DFT results

crystal	symmetry	lab value	method	remark	result
Nb3Mn3Ge2Si	P-62m, no. 189	-	r²SCAN	-	energy above hull (E_hull) 0.0 meV per atom; cohesive energy 5.09 eV per atom; density of states at the Fermi energy 0.50 per eV per atom; bare Sommerfeld coefficient 10.71 mJ/(mol K²); density ρ 7.55 g/cm^3
Ca3Au7Si4	Imm2, no. 44	-	r²SCAN	-	energy above hull (E_hull) 31 meV per atom; cohesive energy 4.02 eV per atom; density of states at the Fermi energy 0.32 per eV per atom; bare Sommerfeld coefficient 10.6 mJ/(mol K²); density ρ 10.05 g/cm^3; E_form (SOC) -0.552 eV per atom
CoZr3S6	R-3, no. 148	-	r²SCAN	-	energy above hull (E_hull) 23 meV per atom; cohesive energy 5.54 eV per atom; density of states at the Fermi energy 0.34 per eV per atom; bare Sommerfeld coefficient 8.0 mJ/(mol K²); density ρ 4.40 g/cm^3
Y2Ir4Ga3Sn	P-4m2, no. 115	-	r²SCAN	-	energy above hull (E_hull) 36 meV per atom; cohesive energy 5.60 eV per atom; density of states at the Fermi energy 0.42 per eV per atom; bare Sommerfeld coefficient 10.0 mJ/(mol K²); density ρ 11.31 g/cm^3; E_form (SOC) -0.726 eV per atom
Cu3NiSe4	I-42m, no. 121	-	r²SCAN	-	energy above hull (E_hull) 47 meV per atom; cohesive energy 3.52 eV per atom; density of states at the Fermi energy 0.71 per eV per atom; bare Sommerfeld coefficient 13.44 mJ/(mol K²); density ρ 5.89 g/cm^3
Ba6AuP	P-31c, no. 163	-	r²SCAN	-	energy above hull (E_hull) 34 meV per atom; cohesive energy 2.95 eV per atom; density of states at the Fermi energy 0.40 per eV per atom; bare Sommerfeld coefficient 7.52 mJ/(mol K²); density ρ 4.10 g/cm^3; E_form (SOC) -0.572 eV per atom
HfZrTa2Sn2	I4mm	-	r²SCAN	-	energy above hull (E_hull) 18 meV per atom; cohesive energy 6.09 eV per atom; density of states at the Fermi energy 0.44 per eV per atom; bare Sommerfeld coefficient 6.18 mJ/(mol K²); density ρ 11.47 g/cm^3; E_form (SOC) -0.346 eV per atom
V6Mo	C2/m	-	r²SCAN	-	energy above hull (E_hull) 7 meV per atom; cohesive energy 4.86 eV per atom; density of states at the Fermi energy 1.23 per eV per atom; bare Sommerfeld coefficient 20.30 mJ/(mol K²); density ρ 6.97 g/cm^3
Ni2AuIn	Fm-3m, no. 225	-	r²SCAN	-	energy above hull (E_hull) 64 meV per atom; cohesive energy 3.86 eV per atom; density of states at the Fermi energy 0.55 per eV per atom; bare Sommerfeld coefficient 5.20 mJ/(mol K²); density ρ 12.42 g/cm^3; E_form (SOC) -0.090 eV per atom
Zr3Ni4Si4	Immm, no. 71	-	r²SCAN	-	energy above hull (E_hull) 0.0 meV per atom; cohesive energy 5.85 eV per atom; density of states at the Fermi energy 0.20 per eV per atom; bare Sommerfeld coefficient 5.2 mJ/(mol K²); density ρ 6.62 g/cm^3
Tb3Pt2Ga9	Immm	-	r²SCAN	4f levels left out	energy above hull (E_hull) 11 meV per atom; density of states at the Fermi energy 0.28 per eV per atom; bare Sommerfeld coefficient 9.1 mJ/(mol K²); density ρ 9.70 g/cm^3; E_form (SOC) -0.766 eV per atom
BaNiIn4	Pmma, no. 51	-	r²SCAN	-	energy above hull (E_hull) 66 meV per atom; cohesive energy 3.10 eV per atom; density of states at the Fermi energy 0.34 per eV per atom; bare Sommerfeld coefficient 4.80 mJ/(mol K²); density ρ 7.10 g/cm^3
Pt7Zn3	C2/m, no. 12	-	r²SCAN	-	energy above hull (E_hull) 7 meV per atom; cohesive energy 4.83 eV per atom; density of states at the Fermi energy 0.62 per eV per atom; bare Sommerfeld coefficient 14.7 mJ/(mol K²); density ρ 17.65 g/cm^3; E_form (SOC) -0.384 eV per atom
Ta2MoSi2	P4/mbm, no. 127	-	r²SCAN	-	energy above hull (E_hull) 74 meV per atom; cohesive energy 6.70 eV per atom; density of states at the Fermi energy 0.51 per eV per atom; bare Sommerfeld coefficient 6.05 mJ/(mol K²); density ρ 11.25 g/cm^3; E_form (SOC) -0.520 eV per atom
Mn23B6	Fm-3m, no. 225	-	r²SCAN	-	energy above hull (E_hull) 41 meV per atom; cohesive energy 3.99 eV per atom; density of states at the Fermi energy 0.57 per eV per atom; bare Sommerfeld coefficient 39.2 mJ/(mol K²); density ρ 6.76 g/cm^3
Hf2Cu2Al3	Cmcm	-	r²SCAN	-	energy above hull (E_hull) 111 meV per atom; cohesive energy 4.82 eV per atom; density of states at the Fermi energy 0.43 per eV per atom; bare Sommerfeld coefficient 7.00 mJ/(mol K²); density ρ 8.31 g/cm^3; E_form (SOC) -0.346 eV per atom
V2NiPd	P4/mmm, no. 123	-	r²SCAN	-	energy above hull (E_hull) 62 meV per atom; cohesive energy 4.70 eV per atom; density of states at the Fermi energy 0.76 per eV per atom; bare Sommerfeld coefficient 7.20 mJ/(mol K²); density ρ 8.60 g/cm^3
CaYAuSi3	Fmmm, no. 69	-	r²SCAN	-	energy above hull (E_hull) 26 meV per atom; cohesive energy 4.68 eV per atom; density of states at the Fermi energy 0.37 per eV per atom; bare Sommerfeld coefficient 5.28 mJ/(mol K²); density ρ 5.54 g/cm^3; E_form (SOC) -0.757 eV per atom
LiLa4Mn3O12	P-1, no. 2	-	r2SCAN+U	-	energy above hull (E_hull) 0.0 meV per atom; density of states at the Fermi energy 0.05 per eV per atom; bare Sommerfeld coefficient 2.2 mJ/(mol K²); density ρ 6.60 g/cm^3
Ag3Ni2RhO6	C2/m, no. 12	-	r2SCAN+U	-	energy above hull (E_hull) 91 meV per atom; density of states at the Fermi energy 0.34 per eV per atom; bare Sommerfeld coefficient 9.6 mJ/(mol K²); density ρ 7.82 g/cm^3
CaLaZn10	Pmmm	-	r²SCAN	-	energy above hull (E_hull) 1 meV per atom; cohesive energy 2.04 eV per atom; density of states at the Fermi energy 0.33 per eV per atom; bare Sommerfeld coefficient 9.4 mJ/(mol K²); density ρ 6.60 g/cm^3
SrPd6Sb4	P-6m2	-	r²SCAN	-	energy above hull (E_hull) 39 meV per atom; cohesive energy 3.91 eV per atom; density of states at the Fermi energy 0.40 per eV per atom; bare Sommerfeld coefficient 10.3 mJ/(mol K²); density ρ 9.20 g/cm^3; E_form (SOC) -0.574 eV per atom
V5WMn4	P4/mmm, no. 123	-	r²SCAN	-	energy above hull (E_hull) 18 meV per atom; cohesive energy 4.60 eV per atom; density of states at the Fermi energy 0.45 per eV per atom; bare Sommerfeld coefficient 10.7 mJ/(mol K²); density ρ 8.10 g/cm^3; E_form (SOC) -0.175 eV per atom
Ti6PtTe2	P-62m, no. 189	-	r²SCAN	-	energy above hull (E_hull) 89 meV per atom; cohesive energy 4.87 eV per atom; density of states at the Fermi energy 0.61 per eV per atom; bare Sommerfeld coefficient 12.87 mJ/(mol K²); density ρ 7.53 g/cm^3; E_form (SOC) -0.611 eV per atom
WB2	R-3m	WB2 (hexagonal): density = 12.75 g/cm³	r²SCAN	-	energy above hull (E_hull) 28 meV per atom; cohesive energy 7.12 eV per atom; density of states at the Fermi energy 0.30 per eV per atom; bare Sommerfeld coefficient 2.16 mJ/(mol K²); density ρ 12.46 g/cm^3; E_form (SOC) -0.316 eV per atom
Mg3Pt3Al	Cmmm	-	r²SCAN	-	energy above hull (E_hull) 81 meV per atom; cohesive energy 4.53 eV per atom; density of states at the Fermi energy 0.32 per eV per atom; bare Sommerfeld coefficient 5.25 mJ/(mol K²); density ρ 9.55 g/cm^3; E_form (SOC) -0.815 eV per atom
HfTa8Nb2	C2/m	-	r²SCAN	-	energy above hull (E_hull) 46 meV per atom; cohesive energy 7.50 eV per atom; density of states at the Fermi energy 1.34 per eV per atom; bare Sommerfeld coefficient 34.6 mJ/(mol K²); density ρ 14.87 g/cm^3; E_form (SOC) 0.038 eV per atom
CrNi2Rh	Pmm2, no. 25	-	r²SCAN	-	energy above hull (E_hull) 71 meV per atom; cohesive energy 4.56 eV per atom; density of states at the Fermi energy 0.98 per eV per atom; bare Sommerfeld coefficient 9.28 mJ/(mol K²); density ρ 9.50 g/cm^3
AcPdSbH	P3m1, no. 156	-	r²SCAN	-	energy above hull (E_hull) 0.0 meV per atom; cohesive energy 4.10 eV per atom; density of states at the Fermi energy 0.24 per eV per atom; bare Sommerfeld coefficient 2.28 mJ/(mol K²); density ρ 8.99 g/cm^3; E_form (SOC) -0.970 eV per atom
YbPd2Si2	I4/mmm, no. 139	Sommerfeld coefficient = 203 mJ/(mol K²) (from the heat capacity)	r²SCAN	-	energy above hull (E_hull) 0.0 meV per atom; cohesive energy 4.80 eV per atom; density of states at the Fermi energy 0.97 per eV per atom; bare Sommerfeld coefficient 11.45 mJ/(mol K²); density ρ 8.65 g/cm^3; E_form (SOC) -0.892 eV per atom
BaBiTeO6	P312, no. 149	-	r²SCAN	-	energy above hull (E_hull) 61 meV per atom; cohesive energy 4.24 eV per atom; density of states at the Fermi energy 0.20 per eV per atom; bare Sommerfeld coefficient 4.32 mJ/(mol K²); density ρ 6.13 g/cm^3; E_form (SOC) -1.549 eV per atom
Fe2HfIn	Pmma, no. 51	-	r²SCAN	-	energy above hull (E_hull) 102 meV per atom; cohesive energy 4.63 eV per atom; density of states at the Fermi energy 0.53 per eV per atom; bare Sommerfeld coefficient 5.04 mJ/(mol K²); density ρ 10.05 g/cm^3; E_form (SOC) -0.106 eV per atom